DFT results

PtAlCrO6 in P42nm by r²SCAN -> bulk modulus 248 GPa
Ni2B in Fm-3m, no. 225 by r²SCAN -> bulk modulus 248 GPa [experimental value: Ni2B (I4/mcm): bulk modulus = 236.8 GPa (powder, high-pressure X-ray diffraction)]
Mg2CoF6 in R3 by r2SCAN+U -> bulk modulus 67 GPa
Ga2CoY2 in C2/m, no. 12 by r²SCAN -> bulk modulus 75 GPa
W2O11P2 in P21/c, no. 14 by r2SCAN+U -> bulk modulus 73 GPa
AgSbF6 in R-3, no. 148 by SevenNet-l3i5 (machine-learned potential) -> bulk modulus 5 GPa
Al4CuCo2 in R-3m, no. 166 by PBEsol -> bulk modulus 147 GPa
Cu2BaSb2 in P4/nmm, no. 129 by r2SCAN+rVV10 -> bulk modulus 67 GPa
WBa3N3 in P63/m, no. 176 by r²SCAN -> bulk modulus 43 GPa
ThCu2K2S4 in C2/m, no. 12 by r²SCAN -> bulk modulus 41 GPa
AsF5 in P63/mmc, no. 194 by r2SCAN+D4 -> bulk modulus 13 GPa
MgCoSi in Pnma by r²SCAN -> bulk modulus 128 GPa